First-principles data

1. tetragonal Co$_2$B (space group I4/mcm): vdW-DF2 Co spin moment 1.11 μB; vs measured: ordered moment = 0.764 μB (for Co, saturation magnetization)